DFT results

- hexagonal SnGa2Fe3 in P-6m2, #187: r2SCAN meta-GGA maximum magnetic moment on an individual atom 2.42 μB, spontaneous magnetization 0.00 T, magnitude of the spin polarization at the Fermi level 0.00 %, energy gain of the FM state over the most stable alternative spin configuration -26 meV per magnetic atom
- tetragonal Rh2CeGeSi in I4mm, #107: r2SCAN meta-GGA maximum magnetic moment on an individual atom 0.88 μB, spontaneous magnetization 0.00 T, magnitude of the spin polarization at the Fermi level 0.00 %, energy gain of the FM state over the most stable alternative spin configuration -15 meV per magnetic atom
- orthorhombic Co2Mn5N in Cmmm, #65: r2SCAN meta-GGA maximum magnetic moment on an individual atom 3.40 μB, spontaneous magnetization 0.00 T, magnitude of the spin polarization at the Fermi level 0.00 %, energy gain of the FM state over the most stable alternative spin configuration -110 meV per magnetic atom
- orthorhombic ScGdO3 in Pnma, #62: HSE06 hybrid DFT (remark: the magnetic order is undecided) maximum magnetic moment on an individual atom 6.86 μB, spontaneous magnetization 0.00 T, energy gain of the FM state over the most stable alternative spin configuration -1 meV per magnetic atom
- monoclinic PtNi2CuO5 in C2/m, #12: r²SCAN+U maximum magnetic moment on an individual atom 1.66 μB, spontaneous magnetization 0.12 T, magnitude of the spin polarization at the Fermi level 99 %, energy gain of the FM state over the most stable alternative spin configuration -44 meV per magnetic atom
- tetragonal Mn2V2Na3H12 in P-4, #81: r²SCAN+rVV10 (remark: the magnetic order is undecided) maximum magnetic moment on an individual atom 3.49 μB, spontaneous magnetization 0.89 T, magnitude of the spin polarization at the Fermi level 100 %, energy gain of the FM state over the most stable alternative spin configuration 0.0 meV per magnetic atom
- rhombohedral Ni5O6 in R-3m, #166: r2SCAN meta-GGA maximum magnetic moment on an individual atom 1.58 μB, spontaneous magnetization 0.00 T, energy gain of the FM state over the most stable alternative spin configuration -140 meV per magnetic atom
- monoclinic WMnSiS6 in P2_1/c, #14: r²SCAN+rVV10 maximum magnetic moment on an individual atom 2.80 μB, spontaneous magnetization 0.00 T, energy gain of the FM state over the most stable alternative spin configuration -38 meV per magnetic atom
- hexagonal Ta3InSi6N12 in P-62m, #189: r²SCAN+rVV10 (remark: the magnetic order is undecided) maximum magnetic moment on an individual atom 0.06 μB, spontaneous magnetization 0.02 T, magnitude of the spin polarization at the Fermi level 19 %, energy gain of the FM state over the most stable alternative spin configuration 1 meV per magnetic atom
- rhombohedral GaFeO3 in R-3, #148: HSE06 hybrid DFT maximum magnetic moment on an individual atom 3.99 μB, spontaneous magnetization 0.00 T, energy gain of the FM state over the most stable alternative spin configuration -11 meV per magnetic atom [experimental value: GaFeO3 (Pc2_1n, Pna21): ordered moment = 4.5 μB (for Fe, Fe2 site); GaFeO3 (orthorhombic Pc2_1n, Pna21): saturation moment per atom = 0.09 μB (ceramic, 5 K, vibrating sample magnetometry)]
- VRu3Si2 in P-3m1: r2SCAN meta-GGA (remark: the magnetic order is undecided) maximum magnetic moment on an individual atom 0.96 μB, spontaneous magnetization 0.15 T, magnitude of the spin polarization at the Fermi level 100 %, energy gain of the FM state over the most stable alternative spin configuration 0.0 meV per magnetic atom
- orthorhombic Ni6Y3N in Pmn2_1, #31: r2SCAN meta-GGA (remark: the magnetic order is undecided) maximum magnetic moment on an individual atom 0.55 μB, spontaneous magnetization 0.00 T, magnitude of the spin polarization at the Fermi level 0.00 %, energy gain of the FM state over the most stable alternative spin configuration -1 meV per magnetic atom
- orthorhombic VEuNd2Se6 in P2_12_12, #18: r2SCAN meta-GGA (remark: 4f moments left out; the magnetic order is undecided) maximum magnetic moment on an individual atom 6.63 μB, spontaneous magnetization 0.37 T, magnitude of the spin polarization at the Fermi level 99 %, energy gain of the FM state over the most stable alternative spin configuration 2 meV per magnetic atom
- tetragonal AlMg2Tm3 in P4/mmm, #123: r2SCAN meta-GGA (remark: 4f moments left out; the magnetic order is undecided) maximum magnetic moment on an individual atom 0.11 μB, spontaneous magnetization 0.03 T, magnitude of the spin polarization at the Fermi level 3 %, energy gain of the FM state over the most stable alternative spin configuration 3 meV per magnetic atom
- cubic Ni3BiAg2O8 in P4_332, #212: r²SCAN+U maximum magnetic moment on an individual atom 1.42 μB, spontaneous magnetization 0.21 T, magnitude of the spin polarization at the Fermi level 100 %, energy gain of the FM state over the most stable alternative spin configuration 16 meV per magnetic atom
- hexagonal In4Fe3MnO12 in P-6m2, #187: r²SCAN+U maximum magnetic moment on an individual atom 3.85 μB, spontaneous magnetization 0.00 T, energy gain of the FM state over the most stable alternative spin configuration -137 meV per magnetic atom
- tetragonal NiSr2N2 in I4/mmm, #139: r2SCAN meta-GGA (remark: the magnetic order is undecided) maximum magnetic moment on an individual atom 1.06 μB, spontaneous magnetization 0.00 T
- monoclinic CuBa5C2O2 in C2/m, #12: r2SCAN meta-GGA (remark: the magnetic order is undecided) maximum magnetic moment on an individual atom 0.05 μB, spontaneous magnetization 0.01 T, magnitude of the spin polarization at the Fermi level 6 %
- SrCrSnAs2 in R-3m: r2SCAN meta-GGA (remark: the magnetic order is undecided) maximum magnetic moment on an individual atom 3.55 μB, spontaneous magnetization 0.36 T, magnitude of the spin polarization at the Fermi level 96 %, energy gain of the FM state over the most stable alternative spin configuration 0.0 meV per magnetic atom
- hexagonal MnSrSiO5 in P6_3/mmc, #194: r²SCAN+U maximum magnetic moment on an individual atom 2.49 μB, spontaneous magnetization 0.00 T, energy gain of the FM state over the most stable alternative spin configuration -63.2 meV per magnetic atom
- monoclinic CuV23Sc4Ge24 in C2, #5: r2SCAN meta-GGA maximum magnetic moment on an individual atom 0.65 μB, spontaneous magnetization 0.00 T, magnitude of the spin polarization at the Fermi level 2 %
- trigonal BeMnCaP2 in P-3m1, #164: r2SCAN meta-GGA maximum magnetic moment on an individual atom 3.66 μB, spontaneous magnetization 0.00 T, energy gain of the FM state over the most stable alternative spin configuration -409 meV per magnetic atom
- Na2MnSn3O8 in R3m: HSE06 hybrid DFT maximum magnetic moment on an individual atom 4.10 μB, spontaneous magnetization 0.00 T, energy gain of the FM state over the most stable alternative spin configuration -1 meV per magnetic atom
- rhombohedral Mo3GaO6 in R-3, #148: r2SCAN meta-GGA maximum magnetic moment on an individual atom 0.47 μB, spontaneous magnetization 0.00 T, energy gain of the FM state over the most stable alternative spin configuration -30 meV per magnetic atom